Simulation summary

Within r²SCAN, Sc3InO (scandium indium oxide) (space group Pm-3m) is found to have an electron-phonon coupling constant λ of 0.344 and an electron mean free path λ (300 K) of 4.702 nm. Mn2CoSb (manganese cobalt antimonide) (space group Imm2) was studied in r²SCAN, where its maximum phonon wavenumber equals 258 cm-1, its first moment of the normalized phonon density of states equals 147 cm-1, its Debye temp. (from avg. phonon frequency) equals 283 K, its largest phonon band gap equals 0 cm-1, its vibrational zero-point energy equals 27.4 meV/atom and its mass-specific isochoric heat capacity at 298 K equals 0.328 J/(g K). The Si_B defect in Ba3Si2B6O16 (space group P-1) (2i, frac. coords. 0.32 0.76 0.3, growth conditions minimizing the defect's E_form) was studied in r2SCAN with HSE06 band edges, where its defect formation energy at mid-gap equals 0.34 eV. Within r²SCAN, the PdGa5/Ge(110) metal-semiconductor junction is found to have an interfacial energy of 0.56 J/m². Pb5S2SeTe2 (space group C2/m) was studied in WC (remark: doubtful: it includes the strain energy of another functional's geometry), where its formation enthalpy equals -0.51 eV/atom. Within r2SCAN+rVV10, Sr2B2O5(001) [P21/c] covered by SnO(001) [P4/nmm] is found to have an ideal work of separation of 0.290 J/m², a shortest nearest-neighbour distance across the interface of 3.34 angstrom and an interface dipole potential of 0.539 eV. a film of ThP(100) [Fm-3m] on ZnSe(110) [F-43m] was studied in r2SCAN+rVV10 with HSE06 band edges (remark: this method failed a lab check: a barrier's change between two metals on one substrate), where its barrier height Φ_Bn equals 0.304 eV and its barrier height Φ_Bp equals 2.04 eV. BiTiF6 (bismuth titanium fluoride) (space group R-3) was studied in GGA-PBEsol, where its formation enthalpy equals -2.83 eV/atom. Within r²SCAN, NbO2 (space group I41/a) (at 600 K) is found to have an a-axis phonon thermal conductivity κ_ph of 4.0 W/(m·K), a lattice thermal conductivity along [010] of 4.0 W/(m·K) and a lattice thermal conductivity along the c axis of 5.3 W/(m·K). A 2D form of NpOI (space group P4/nmm) (2L) was studied in LDA+U (remark: doubtful), where its electron work function equals 4.42 eV. BAs(110) [F-43m] covered by SrCaSn(100) [Pnma] was studied in r2SCAN+rVV10, where its ideal work of separation equals 0.840 J/m², its shortest nearest-neighbour distance across the interface equals 2.76 angstrom and its interface dipole potential equals -2.40 eV. Within r²SCAN, the Y-Sc-Ru-Pd compound YScRuPd (space group F-43m) is found to have an interband ε_2 at 0.5 eV of 89, an interband ε_2 at 0.75 eV of 54, an interband ε_2 at 1 eV of 40, an interband ε_2 at 1.25 eV of 26, an interband ε_2 at 1.5 eV of 19 and an interband ε_2 at 2 eV of 11. Within r²SCAN, TmBi2O4Br (space group P4/mmm) (temperature: 300 K) is found to have a median group velocity of heat-carrying phonons along the direction of lowest thermal conductivity of 1.2 km s⁻¹ and a median lifetime of phonons carrying heat along the worst-conducting direction of 35 ps. Mg6Rh2Cu (space group P-3m1) was studied in r²SCAN, where its PDOS(E_F) of rhodium 4d orbitals per eV per atom of Rh equals 0.66 and its PDOS(E_F) of copper 3d orbitals per eV per atom of Cu equals 0.088. Au(001) on Ni2Si(210) (Co2Si structure) was studied in r2SCAN+rVV10, where its ideal work of separation equals 2.78 J/m², its effective work of adhesion min(W_sep, 2γ_metal) equals 2.78 J/m², its wetting angle equals 7 ° and its equilibrium interfacial distance d_0 equals 1.84 angstrom. Within GGA-PBEsol, the (11-20) face of Rh-Pt compound RhPt3 (space group R-3m) (12.4 Å thick film) is found to have an electron work function of 5.23 eV. Sr4Hg3Ga (space group Pmm2) was studied in r²SCAN, where its V/N equals 32.7 Å³/atom. Zr2Rh5Si (space group Pbam) was studied in r²SCAN, where its average Bader charge of Zr equals 1.75 e, its average Bader charge of Rh equals -0.78 e and its average Bader charge of Si equals 0.43 e. Fr2(OH)Cl (space group P21/m) was studied in HSE, where its calculated E_g equals 4.50 eV. Ba2SrLu4O9 (barium strontium lutetium oxide) (space group R3) was studied in rVV10 (remark: doubtful: it includes the strain energy of another functional's geometry), where its mixing energy relative to Ba3Lu4O9 and Sr3Lu4O9 in the R3 structure equals -10.37 meV/atom. The Se_Cd defect in Cd2TeSe (space group I-42d) was studied in HSE (remark: further charges may be stable), where its (2+/+) CTL above the VBM equals 0.08 eV, its (2+/+) CTL below the CBM equals 1.39 eV, its (+/0) CTL above the VBM equals 0.24 eV, its (+/0) CTL below the CBM equals 1.22 eV, its (0/2-) CTL above the VBM equals 1.47 eV and its (0/2-) CTL below the CBM equals 0.00 eV. C3HF6KO4S2 (space group C2/c) was studied in r2SCAN+rVV10, where its layer exfoliation energy equals 9.3 meV/Å², its E_exf equals 11 meV/atom, its ionization potential (IP) of the isolated layer equals 7.07 eV and its electron affinity of an isolated layer equals 1.35 eV. Within r²SCAN, Pt6Si5 (space group P21/m) is found to have a rigidity modulus of 78.2 GPa, a Young's modulus E of 207 GPa, a Poisson ratio of 0.33, a ρ of 12.9 g/cc, a bulk modulus (K) of 195 GPa and a universal elastic anisotropy index of 0.37. In the lab, it shows a density of 13.373 g/cm³ (X-ray). SrGaO2Cl (space group C2/m) was studied in r²SCAN, where its EFG V_zz (Sr) equals 4.04 ×10²¹ V/m², its Sr quadrupolar asymmetry parameter η_Q equals 0.40, its Sr NQCC (absolute value) equals 29.8 MHz, its highest nuclear quadrupole resonance frequency of strontium equals 4.90 MHz, its EFG V_zz (Ga) equals -8.82 ×10²¹ V/m² and its Ga quadrupolar asymmetry parameter η_Q equals 0.03. KCuSc2Te4 (potassium copper scandium telluride) (space group Cmcm) was studied in HSE, where its V/N equals 28.7 Å³/atom. Within r2SCAN+rVV10 with HSE06 band edges, O on Se's site in AgBiP2Se6 (space group R-3) (site 18f at 0.0 0.37 0.63, in the growth that favours it most) is found to have a defect formation energy at mid-gap of 0.66 eV. FePS3 (space group C2/m) was studied in r2SCAN+rVV10, where its rigidity modulus equals 21.7 GPa, its Young's modulus E equals 54.4 GPa, its Poisson ratio equals 0.25, its ρ equals 3.15 g/cc, its bulk modulus (K) equals 29.0 GPa and its universal elastic anisotropy index equals 4.6. Experiment gives it a density of 3.1 g/cm³ (X-ray density, X-ray diffraction) and a bulk modulus of 61.1 GPa (low-pressure layered honeycomb phase, monoclinic, synchrotron powder XRD). Within HSE, the S_N–C_N complex in cubic BN (remark: shallow levels aren't counted) is found to have a highest charge state in which the defect is stable of 1 e and a lowest stable charge state of 0 e. Within HSE, the Hf-Mn-Rh compound Hf4MnRh3 (space group P4/mmm) is found to have a calculated E_g of 0.00 eV. Within r²SCAN, Sr2Au3Ga4Sn (space group P-4m2) is found to have an optical reflectivity R at 450 nm of 53 %, an optical reflectivity R at 550 nm of 59 %, an optical reflectivity R at 633 nm of 62 % and an optical reflectivity R at 650 nm of 61 %. Within r2SCAN+rVV10, Y2Se3 (yttrium selenide) (space group C2/m) is found to have a shortest Y–Se bond length of 2.84 angstrom. Within r²SCAN, the Ta-Hg-Bi compound Ta4HgBi2 (space group I4/mmm) is found to have a magnetic moment of 0.00 Bohr magnetons per atom.